DFT results

r2SCAN+rVV10 gives CrClF [Pmmn] a net magnetic moment μ of 0.00 Bohr magnetons per atom.

HSE06 predicts that dysprosium tantalate (DyTaO<sub>4</sub>) [C2/c] (remark: 4f moments left out) has a net magnetic moment μ of 0.00 Bohr magnetons per atom.

r²SCAN predicts that Rb2O2 [I41/amd] has a net magnetic moment μ of 0.00 Bohr magnetons per atom.

r2SCAN+rVV10 predicts that LiTaOCl4 [C2/c] has a net magnetic moment μ of 0.00 Bohr magnetons per atom.

rev-vdW-DF2 predicts that cubic perovskite thallium cadmium fluoride has a net magnetic moment μ of 0.00 Bohr magnetons per atom.

r2SCAN+rVV10 predicts that La<sub>2</sub>GeI<sub>2</sub> [R-3m] has a net magnetic moment μ of 0.00 Bohr magnetons per atom.

r2SCAN+rVV10 predicts that RbCdVSe4 [I-4] has a net magnetic moment μ of 0.00 Bohr magnetons per atom.

r2SCAN+U+rVV10 predicts that Mn<sub>2</sub>OCl<sub>2</sub> [I4/mmm] has a net magnetic moment μ of 0.00 Bohr magnetons per atom.

r2SCAN+U gives K<sub>2</sub>V<sub>3</sub>SbO<sub>10</sub> [Pna2<sub>1</sub>] (remark: the magnetic order is undecided) a net magnetic moment μ of 0.00 Bohr magnetons per atom.

r²SCAN gives Mg<sub>3</sub>B<sub>4</sub> [Immm] a net magnetic moment μ of 0.00 Bohr magnetons per atom.

HSE06 predicts that Li<sub>3</sub>(CN<sub>2</sub>)(OCN) [R3m] has a net magnetic moment μ of 0.00 Bohr magnetons per atom.

r2SCAN+rVV10 predicts that USbSe [P4/nmm] (remark: the magnetic order is undecided) has a net magnetic moment μ of 0.93 Bohr magnetons per atom. Experimentally, USbSe (P4/nmm) has a saturation moment per atom of 0.56 μB (5 K, spontaneous moment from easy-axis magnetisation).

r²SCAN gives Sc<sub>2</sub>Ni<sub>3</sub>CuSi<sub>4</sub> [P-4m2] a net magnetic moment μ of 0.00 Bohr magnetons per atom.

r2SCAN+rVV10 gives Na<sub>2</sub>MgSnTe<sub>4</sub> [Pmn2<sub>1</sub>] a net magnetic moment μ of 0.00 Bohr magnetons per atom.

r2SCAN+D4 gives Mo3Te3I [R-3] a net magnetic moment μ of 0.00 Bohr magnetons per atom.

r²SCAN gives BaP4S [P21/m] a net magnetic moment μ of 0.00 Bohr magnetons per atom.